TiNbAl2 in I-4m2 | DFT (r2SCAN) | ΔE_f -0.37 eV atom⁻¹
TlInGa2Cl8 in P-3 | hybrid DFT (HSE06) | computed smallest direct gap 4.60 eV | computed band gap with SOC 4.34 eV | computed direct band gap with SOC 4.43 eV
MnAu6In intermetallic in P4/mmm | DFT (r2SCAN) | mean atomic volume 17.8 Å^3/atom
Fe3Pd8 intermetallic in C2/m | DFT (r2SCAN) | mean atomic volume 14.3 Å^3/atom
MoSi2-type AlAu2 | DFT (LDA) | mean atomic volume 15.9 Å^3/atom
SrMgP3O2N5 in P21/c, interstitial H | hybrid DFT (HSE06) | E(−/+) - E_VBM 3.16 eV | E_CBM - E(−/+) 2.45 eV
La2Au3ZnIn4 intermetallic in P-4m2 | DFT (r2SCAN) | D_calc 9.69 g/cm3
Fe5Si3 in Im-3m | DFT (r2SCAN) | logarithmic derivative of the magnetic moment with respect to volume 0.30 | bulk modulus (K) 269 GPa; vs measured: Fe5Si3 (P63/mcm): bulk modulus 172 GPa (Synchrotron XRD to 96 GPa)
Ni9SnSb2 (nickel tin antimonide) in P4/mmm | DFT (r2SCAN) | shear modulus 78.8 GPa | modulus of elasticity 207 GPa | ν 0.32 | D_calc 9.81 g/cm3 | bulk modulus (K) 188 GPa | Ranganathan–Ostoja-Starzewski anisotropy index 0.09
LaAlH6 (lanthanum aluminum hydride) in R-3m | DFT (r2SCAN) | shear modulus 47.3 GPa | modulus of elasticity 116 GPa | ν 0.22 | D_calc 3.69 g/cm3 | bulk modulus (K) 67.3 GPa | Ranganathan–Ostoja-Starzewski anisotropy index 1.3
FePd2Cu intermetallic in I4/mmm | DFT (r2SCAN) | shear modulus 67.9 GPa | modulus of elasticity 181 GPa | ν 0.33 | D_calc 10.2 g/cm3 | bulk modulus (K) 180 GPa | Ranganathan–Ostoja-Starzewski anisotropy index 1.5
CdSeTe3Zn3 in Pmm2 | DFT (r2SCAN) (remark: without LO-TO splitting) | highest Γ-point phonon frequency 198 cm^-1
Sr5Al2Sn7 intermetallic in C2/m | DFT (r2SCAN) | g(E_F) 0.32 per eV per atom
chalcopyrite AgAlS2 in I-42d | r2SCAN+rVV10 | maximum directional lattice thermal conductivity at room temperature from the Boltzmann transport equation with r2SCAN 1.13 W/(m·K)
diopside (CaMgSi2O6) in C2/c, (110) surface, ending in O (out of SiO2) over SiO (out of SiO2) and O | DFT (r2SCAN) | energy of filled surface states above the top of the valence band 1.09 eV | unoccupied surface-state depth (E_c − E_ss) 0.56 eV | scalar surface stress ½ Tr f (positive if tensile) 2.3 N/m
Bi2SSe2 in C2/m | r2SCAN+D3(BJ) | first-shell ⟨d⟩ at the Bi site 2.854 Å